Computed values

Calculations on Li3AsO4 (Pmn21) with r2SCAN yield a 11 component of the elastic stiffness tensor in Voigt notation of 127 GPa, a 12 component of the elastic stiffness tensor in Voigt notation of 52.1 GPa, a 13 component of the elastic stiffness tensor in Voigt notation of 39.9 GPa, a 22 component of the elastic stiffness tensor in Voigt notation of 127 GPa, a 23 component of the elastic stiffness tensor in Voigt notation of 37.3 GPa and a 33 component of the elastic stiffness tensor in Voigt notation of 129 GPa.
Calculations on Cd₂CaO₃ (P3̄m1) with r2SCAN yield a density ρ of 6.55 g/cm3, an E_compound − E_competing phases of 5 meV per atom and a cohesive energy of 4.03 eV/atom.
With SCAN, we obtain for Sn₄Pd (Ccce) a formation energy of -0.2 eV/atom. Measurements on it find a formation enthalpy of -135 kJ/mol, or -0.2798 eV/atom.
Calculations on AgY₂KS₄ (Cmcm) with r2SCAN yield a normalized first moment of the occupied S 3p projected density of states about the VBM of -2.39 eV.